Pb₃Se₂Br₂ (C2/m, #12) by r2SCAN+rVV10 => occupied Br 4p band center relative to the valence band maximum -2.66 eV
CsTlGeSe₂S (P1̄, #2) by r2SCAN+rVV10 => principal EFG component Vzz at the Cs site 5.19 ×10²¹ V/m², EFG asymmetry parameter η at the Cs site 0.01, magnitude of e²qQ/h at the Cs site 0.431 MHz, maximum cesium nuclear quadrupole resonance (NQR) frequency 0.092 MHz, principal EFG component Vzz at the Tl site -12.6 ×10²¹ V/m², EFG asymmetry parameter η at the Tl site 0.69
monoclinic arsenic telluride, at 300 K by r2SCAN+rVV10 => median free path ℓ of the phonons that carry heat 10 nm, median group velocity vg of the heat carriers 1.4 km s⁻¹, median τph (heat carriers) 7.9 ps
Ta₂NbRu (Fm3̄m, #225) by DFT-LDA => V/N 16 Å³/atom
Cu2HgSiTe2S2 (C2), electrons by HSE06+SOC => maximum S²σ/τ at room temperature for abs(S) ≥ 100 μV/K 1.6 ×10¹⁰ W/(m K² s), maximum S²σ/τ at 600 K for abs(S) ≥ 100 μV/K 15 ×10¹⁰ W/(m K² s)
Y₃SbO₇ (Cmcm, #63) by r2SCAN shifted to the HSE06 gap => absorption threshold for vertical transitions at α = 1 μm⁻¹ 5.34 eV, calculated onset energy in excess of the band gap Eg 0.48 eV, absorption threshold for vertical transitions at α = 10 μm⁻¹ 6.07 eV, α_dir(589 nm) 0.00 per μm, theoretical maximum power conversion efficiency of a 0.5 μm thick solar cell from direct absorption 0.0 %
HfMnSi₂ (Immm, #71) by r²SCAN => magnetic moment 0.0 μ_B/atom
CrSnF₄ (I4₁md, #109) by r2SCAN+SOC => magneto-crystalline anisotropy energy density K_MCA 0.32 MJ/m³, E_MAE 0.19 meV per magnetic atom, anisotropy field 1.6 T, magnetic hardness parameter √(K/(μ₀M_s²)) 1.27, theoretical limit of the magnetic energy product (BH)_max 49 kJ/m³, spin magnetisation 0.50 T
PrMnSi (P4/nmm) by GGA-PBEsol => density 6.904 g/cm3, mean nearest-neighbor separation 2.569 angstrom, cell length a 3.920 angstrom, cell length c 7.010 angstrom, mean distance between the manganese site and the 4 closest atoms 2.375 angstrom [observed: a = 4.124 Å]
Ag₂AsS₂ (C2/m, #12) by r²SCAN => V/N 23 Å³/atom [observed: Ag2AsS2 (Pc): volume 21.05 Å³/atom (diffraction)]
La₃Y₂Co₂ (C2/m, #12) by r2SCAN+SOC => orbital magnetic moment of cobalt with spins along the b axis 0.054 Bohr magnetons
NiBiAs (P21/c) by r²SCAN => V/N 20 Å³/atom
ZrTiNb (P3m1, #156) by r²SCAN => density 6.56 g/cm3, energy relative to the most stable decomposition products 105 meV/atom, atomisation energy per atom 5.50 eV per atom, D(EF) 0.91 per eV per atom
CdZnSe₂ (I4̄2d, #122), Seᵢ defect by r2SCAN+rVV10 with HSE06 band edges => ZPL of the conduction-band-to-defect transition (initial charge state +1) 1.53 eV, relaxation energy E_rel (electron capture, initial charge +1) 0.25 eV, mean energy of the phonons coupled to electron capture by a center of charge +1 22 meV, lower bound on the electron–phonon coupling strength (Huang–Rhys S) for electron capture at defect charge +1 11.0, configuration-coordinate crossing-point barrier for electron capture by the +1 charge state 1.68 eV, peak emission energy Eem for electron capture at charge +1 (if radiative) 1.29 eV
LaY5Ta2O14 (P1), close pair by r2SCAN+SOC => calculated largest gap near EF 4.056 eV, calculated occupied-unoccupied gap 4.056 eV
scandium vanadate (P2/c, #13) by r2SCAN+D3(BJ)-ATM => εs 42
Mn₅FeAs₄ (C2/m, #12) by r²SCAN => magnetic moment 0.0 μ_B/atom
SrNi₂Si (Pmmn, #59) by r²SCAN => largest phonon frequency in the Brillouin zone 397 cm⁻¹, average phonon frequency ⟨ω⟩ 195 cm⁻¹, Debye temp. (from avg. phonon frequency) 374 K, max. phononic bandgap width 64 cm⁻¹, phonon zero-point energy EZP 36.3 meV/atom, specific heat at constant volume at 298 K 0.392 J g⁻¹ K⁻¹
Mn₂O(PO₄) (C2/c, #15) by r2SCAN+U => density 3.97 g/cm3
lithium thiogermanate (Pnma, #62) by revPBE => formation enthalpy -1.0 eV per atom
gallium nitride (P4₂/mnm, #136), neutral V_N defect, 32-atom cell, Ga-rich by HSE (remark: doubtful: it includes the strain energy of another functional's geometry) => E_f 3.2 eV
Ga₅Al₃Se₇S (P3m1, #156), at 1 GPa by HSE06+D3 => cell length a 3.708 angstrom, cell length c 31.96 angstrom, density 4.428 g/cm3, mean nearest-neighbor separation 2.426 angstrom, minimum first-shell distance around Se 2.425 angstrom, longest Se bond length in the first coordination shell 2.444 angstrom
amorphous Zr-W-Ir (28 at.% W and 5 at.% Ir, balance Zr) by r²SCAN (remark: a learned potential made the glass; some cells are partly ordered) => specific heat capacity in the harmonic approximation at 100 K 0.150 J g⁻¹ K⁻¹, specific heat capacity in the harmonic approximation at 150 K 0.177 J g⁻¹ K⁻¹, specific heat capacity in the harmonic approximation at 200 K 0.188 J g⁻¹ K⁻¹, specific heat capacity in the harmonic approximation at 250 K 0.193 J g⁻¹ K⁻¹, specific heat capacity in the harmonic approximation at room temperature 0.196 J g⁻¹ K⁻¹, specific heat capacity in the harmonic approximation at 400 K 0.200 J g⁻¹ K⁻¹
Ta2Co2In (P4/mbm) by r²SCAN => (ρλ)_max (worst transport axis) 58.5 ×10⁻¹⁶ Ω m²